{"compound": "tetragonal Ba₂Pd₄Sn₃Ge", "space_group": "P-4m2, No. 115", "method": "DFT (r2SCAN)", "energy above the convex hull [meV atom⁻¹]": 34, "E_coh [eV/atom]": 4.12, "total DOS at the Fermi energy [per eV per atom]": 0.54, "band value of the electronic specific heat coefficient [mJ/(mol K²)]": 12.7, "mass per unit volume [g/cc]": 7.88, "formation enthalpy with spin-orbit coupling [eV/atom]": -0.706}
{"compound": "orthorhombic CaAgGa₄", "space_group": "Cmcm, No. 63", "method": "DFT (r2SCAN)", "energy above the convex hull [meV atom⁻¹]": 90, "E_coh [eV/atom]": 2.98, "total DOS at the Fermi energy [per eV per atom]": 0.24, "band value of the electronic specific heat coefficient [mJ/(mol K²)]": 3.36, "mass per unit volume [g/cc]": 6.10}
{"compound": "YPt10Bi", "space_group": "Pmmm", "method": "DFT (r2SCAN)", "energy above the convex hull [meV atom⁻¹]": 48, "E_coh [eV/atom]": 5.64, "total DOS at the Fermi energy [per eV per atom]": 0.68, "band value of the electronic specific heat coefficient [mJ/(mol K²)]": 19.2, "mass per unit volume [g/cc]": 17.12, "formation enthalpy with spin-orbit coupling [eV/atom]": -0.321}
{"compound": "Mo3Sb7", "space_group": "Im-3m", "method": "DFT (r2SCAN)", "energy above the convex hull [meV atom⁻¹]": 1, "E_coh [eV/atom]": 3.47, "total DOS at the Fermi energy [per eV per atom]": 0.90, "band value of the electronic specific heat coefficient [mJ/(mol K²)]": 21.2, "mass per unit volume [g/cc]": 8.51, "formation enthalpy with spin-orbit coupling [eV/atom]": 0.003, "experiment": "Sommerfeld coefficient 31.8 mJ/(mol K²) (in the slightly tetragonal phase below 53 K, from 2.8 to 7.7 K, by heat capacity, on a single crystal)"}
{"compound": "La3GaO", "space_group": "C2/m", "method": "r2SCAN+rVV10", "energy above the convex hull [meV atom⁻¹]": 69, "E_coh [eV/atom]": 5.20, "total DOS at the Fermi energy [per eV per atom]": 0.42, "band value of the electronic specific heat coefficient [mJ/(mol K²)]": 4.95, "mass per unit volume [g/cc]": 5.75}
{"compound": "monoclinic Hg₂TcF₅", "space_group": "C2/m, No. 12", "method": "r2SCAN+rVV10", "energy above the convex hull [meV atom⁻¹]": 60, "E_coh [eV/atom]": 3.35, "total DOS at the Fermi energy [per eV per atom]": 0.11, "band value of the electronic specific heat coefficient [mJ/(mol K²)]": 2.08, "mass per unit volume [g/cc]": 7.09, "formation enthalpy with spin-orbit coupling [eV/atom]": -1.768}
{"compound": "cubic BaPt₃Ge₃", "space_group": "Pm-3n, No. 223", "method": "DFT (r2SCAN)", "energy above the convex hull [meV atom⁻¹]": 101, "E_coh [eV/atom]": 5.03, "total DOS at the Fermi energy [per eV per atom]": 0.48, "band value of the electronic specific heat coefficient [mJ/(mol K²)]": 7.91, "mass per unit volume [g/cc]": 9.60, "formation enthalpy with spin-orbit coupling [eV/atom]": -0.615}
{"compound": "tetragonal La₈Sn₅Sb", "space_group": "I-4, No. 82", "method": "DFT (r2SCAN)", "energy above the convex hull [meV atom⁻¹]": 2, "E_coh [eV/atom]": 4.59, "total DOS at the Fermi energy [per eV per atom]": 0.87, "band value of the electronic specific heat coefficient [mJ/(mol K²)]": 28.7, "mass per unit volume [g/cc]": 6.40, "formation enthalpy with spin-orbit coupling [eV/atom]": -1.002}
{"compound": "trigonal K₂HgSnSb₂", "space_group": "P3m1, No. 156", "method": "r2SCAN+rVV10", "energy above the convex hull [meV atom⁻¹]": 51, "E_coh [eV/atom]": 2.33, "total DOS at the Fermi energy [per eV per atom]": 0.012, "band value of the electronic specific heat coefficient [mJ/(mol K²)]": 0.18, "mass per unit volume [g/cc]": 5.02, "formation enthalpy with spin-orbit coupling [eV/atom]": -0.406}
{"compound": "tetragonal HfTa₂Fe₃", "space_group": "P4/mmm, No. 123", "method": "DFT (r2SCAN)", "energy above the convex hull [meV atom⁻¹]": 85, "E_coh [eV/atom]": 6.12, "total DOS at the Fermi energy [per eV per atom]": 0.56, "band value of the electronic specific heat coefficient [mJ/(mol K²)]": 7.86, "mass per unit volume [g/cc]": 13.24, "formation enthalpy with spin-orbit coupling [eV/atom]": -0.089}
{"compound": "orthorhombic Ca₃Rh₂Sn₇", "space_group": "Cmmm, No. 65", "method": "DFT (r2SCAN)", "energy above the convex hull [meV atom⁻¹]": 64, "E_coh [eV/atom]": 3.87, "total DOS at the Fermi energy [per eV per atom]": 0.47, "band value of the electronic specific heat coefficient [mJ/(mol K²)]": 13.4, "mass per unit volume [g/cc]": 6.37, "formation enthalpy with spin-orbit coupling [eV/atom]": -0.544}
{"compound": "orthorhombic Sr₄Ag₃Zn", "space_group": "Pmm2, No. 25", "method": "DFT (r2SCAN)", "energy above the convex hull [meV atom⁻¹]": 0.0, "E_coh [eV/atom]": 2.42, "total DOS at the Fermi energy [per eV per atom]": 0.57, "band value of the electronic specific heat coefficient [mJ/(mol K²)]": 10.64, "mass per unit volume [g/cc]": 4.85}
{"compound": "monoclinic Co₃RhAs₄", "space_group": "Pm, No. 6", "method": "DFT (r2SCAN)", "energy above the convex hull [meV atom⁻¹]": 56, "E_coh [eV/atom]": 4.15, "total DOS at the Fermi energy [per eV per atom]": 0.30, "band value of the electronic specific heat coefficient [mJ/(mol K²)]": 5.68, "mass per unit volume [g/cc]": 8.67}
{"compound": "La2RhPt4Sn3", "space_group": "P-4m2", "method": "DFT (r2SCAN)", "energy above the convex hull [meV atom⁻¹]": 112, "E_coh [eV/atom]": 5.42, "total DOS at the Fermi energy [per eV per atom]": 0.55, "band value of the electronic specific heat coefficient [mJ/(mol K²)]": 12.9, "mass per unit volume [g/cc]": 11.71, "formation enthalpy with spin-orbit coupling [eV/atom]": -0.818}
{"compound": "hexagonal YNiGa", "space_group": "P-62m, No. 189", "method": "DFT (r2SCAN)", "energy above the convex hull [meV atom⁻¹]": 31, "E_coh [eV/atom]": 4.50, "total DOS at the Fermi energy [per eV per atom]": 0.77, "band value of the electronic specific heat coefficient [mJ/(mol K²)]": 5.46, "mass per unit volume [g/cc]": 6.81}
{"compound": "tetragonal CuGaO₂", "space_group": "I-42d, No. 122", "method": "DFT (r2SCAN)", "energy above the convex hull [meV atom⁻¹]": 176, "E_coh [eV/atom]": 4.44, "total DOS at the Fermi energy [per eV per atom]": 0.18, "band value of the electronic specific heat coefficient [mJ/(mol K²)]": 1.68, "mass per unit volume [g/cc]": 5.85, "experiment": "CuGaO2 (R-3m): density 6.034 g/cm³ (X-ray)"}
{"compound": "orthorhombic Sn₄Sb₃Te", "space_group": "Cmmm, No. 65", "method": "r2SCAN+rVV10", "energy above the convex hull [meV atom⁻¹]": 17, "E_coh [eV/atom]": 3.16, "total DOS at the Fermi energy [per eV per atom]": 0.41, "band value of the electronic specific heat coefficient [mJ/(mol K²)]": 7.68, "mass per unit volume [g/cc]": 6.92, "formation enthalpy with spin-orbit coupling [eV/atom]": -0.060}
{"compound": "orthorhombic Y₂NbRu₃", "space_group": "Cmmm, No. 65", "method": "DFT (r2SCAN)", "energy above the convex hull [meV atom⁻¹]": 17, "E_coh [eV/atom]": 5.96, "total DOS at the Fermi energy [per eV per atom]": 0.29, "band value of the electronic specific heat coefficient [mJ/(mol K²)]": 4.14, "mass per unit volume [g/cc]": 8.71}
{"compound": "tetragonal LaZrSb", "space_group": "I4/mmm, No. 139", "method": "r2SCAN+rVV10", "energy above the convex hull [meV atom⁻¹]": 51, "E_coh [eV/atom]": 5.30, "total DOS at the Fermi energy [per eV per atom]": 0.76, "band value of the electronic specific heat coefficient [mJ/(mol K²)]": 5.37, "mass per unit volume [g/cc]": 6.97, "formation enthalpy with spin-orbit coupling [eV/atom]": -0.963}
{"compound": "hexagonal MoCrGaC", "space_group": "P6₃mc, No. 186", "method": "DFT (r2SCAN)", "energy above the convex hull [meV atom⁻¹]": 3, "E_coh [eV/atom]": 5.03, "total DOS at the Fermi energy [per eV per atom]": 0.36, "band value of the electronic specific heat coefficient [mJ/(mol K²)]": 3.40, "mass per unit volume [g/cc]": 7.53}
{"compound": "monoclinic Ca₂PuTiN₄", "space_group": "P2/m, No. 10", "method": "DFT (r2SCAN)", "energy above the convex hull [meV atom⁻¹]": 73, "E_coh [eV/atom]": 5.38, "total DOS at the Fermi energy [per eV per atom]": 0.07, "band value of the electronic specific heat coefficient [mJ/(mol K²)]": 1.20, "mass per unit volume [g/cc]": 6.72, "formation enthalpy with spin-orbit coupling [eV/atom]": -1.498}
{"compound": "Y4ZnN2S", "space_group": "P-6m2", "method": "DFT (r2SCAN)", "energy above the convex hull [meV atom⁻¹]": 113, "E_coh [eV/atom]": 5.35, "total DOS at the Fermi energy [per eV per atom]": 0.28, "band value of the electronic specific heat coefficient [mJ/(mol K²)]": 5.28, "mass per unit volume [g/cc]": 5.31}
{"compound": "trigonal LaMg₃Al₈", "space_group": "P3m1, No. 156", "method": "DFT (r2SCAN)", "energy above the convex hull [meV atom⁻¹]": 25, "E_coh [eV/atom]": 3.29, "total DOS at the Fermi energy [per eV per atom]": 0.34, "band value of the electronic specific heat coefficient [mJ/(mol K²)]": 9.5, "mass per unit volume [g/cc]": 3.04}
{"compound": "tetragonal Sc₄Mn₄Si₇", "space_group": "I4/mmm, No. 139", "method": "DFT (r2SCAN)", "energy above the convex hull [meV atom⁻¹]": 16, "E_coh [eV/atom]": 4.73, "total DOS at the Fermi energy [per eV per atom]": 0.36, "band value of the electronic specific heat coefficient [mJ/(mol K²)]": 12.8, "mass per unit volume [g/cc]": 4.41, "experiment": "density 4.44 g/cm³ (Zr4Co4Ge7 type, X-ray density, X-ray diffraction)"}